Computed values

Compound; Space group; Functional; Result; measured
GeP3; R-3m; r²SCAN; "elastic shear modulus 37.9 GPa; Young's modulus 91.8 GPa; Poisson's ratio (μ) 0.21; density 3.78 g cm⁻³; bulk modulus 42.4 GPa; elastic anisotropy (universal index) 2.1"; -
BeGeN₂; P2₁; HSE; computed energy gap 5.04 eV; BeGeN2 (Pmc21): band gap 4.9 eV (powder, diffuse reflectance)